Experimental results

As measured, NbSe2 (2Ha-NbS2 type, P63/mmc, Z = 2) is found to have a unit cell volume of 129 Å³.
Mo (Im-3m, 2 atoms per cell) was studied experimentally, and its unit cell volume equals 31 Å³.
As measured, TaN (B_h, P-6m2, Z = 1) is found to have a unit cell volume of 22 Å³.
Ba2NaOsO6 (Fm-3m, 40 atoms per cell, diffraction) was studied experimentally, and its unit cell volume equals 569 Å³.
K3EuP2O8 (P21/m, 28 atoms per cell, diffraction) was studied experimentally, and its unit cell volume equals 394 Å³.
As measured, Ba2LaTaCu2O8 (P4/mmm, Z = 1, diffraction) is found to have a unit cell volume of 190 Å³.
MnFeCoGe (F-43m, 16 atoms per cell, 295 K, powder XRD) was studied experimentally, and its unit cell volume equals 190 Å³.
As measured, LiSeCN (Pnma, 16 atoms per cell, single crystal, single-crystal X-ray diffraction) is found to have a unit cell volume of 271 Å³.
As measured, HfTe5 (Cmcm, 24 atoms per cell, 10 K, powder diffraction) is found to have a unit cell volume of 783 Å³.
Ta3CuAl2C (eta (filled Ti2Ni type), Fd-3m, 112 atoms per cell) was studied experimentally, and its unit cell volume equals 1570 Å³.
As measured, H8PdC3BrN (P21/c, 56 atoms per cell, 120 K, diffraction) is found to have a unit cell volume of 621 Å³.
As measured, CH (P-4n2, 64 atoms per cell, 35 K, diffraction) is found to have a unit cell volume of 540 Å³.
As measured, Tl (hcp, P63/mmc, 2 atoms per cell, 291 K, X-ray diffraction) is found to have a unit cell volume of 57 Å³.
Co3Mo (P63/mmc, 8 atoms per cell, diffraction) was studied experimentally, and its unit cell volume equals 94 Å³.
As measured, TbSi2Os2 (I4/mmm, Z = 2, diffraction) is found to have a unit cell volume of 164 Å³.
La4S3(Si2O7) (tetragonal, I41/amd, Z = 8, single crystal) was studied experimentally, and its unit cell volume equals 2100 Å³.
As measured, Cd(InTe2)2 (I-4, 14 atoms per cell, X-ray diffraction) is found to have a unit cell volume of 478 Å³.
KBrF6 (K[AsF6] type, R-3, hexagonal axes, Z = 3, single crystal, 100 K, single-crystal XRD) was studied experimentally, and its unit cell volume equals 350 Å³.
As measured, C5H4O2 (C2/c, Z = 8, 150 K, diffraction) is found to have a unit cell volume of 813 Å³.
TiO (NaCl-type, Fm-3m, Z = 4) was studied experimentally, and its unit cell volume equals 74 Å³.
As measured, La2O3 (A-type, P-3m1, 5 atoms per cell) is found to have a unit cell volume of 82 Å³.
CoS2 (pyrite, Pa-3, Z = 4, powder X-ray diffraction) was studied experimentally, and its unit cell volume equals 169 Å³.
(PNCl2)4 (E1_4 type, P42/n, 32 atoms per cell) was studied experimentally, and its unit cell volume equals 698 Å³.
LuAsO4 (zircon, I41/amd, Z = 4) was studied experimentally, and its unit cell volume equals 301 Å³.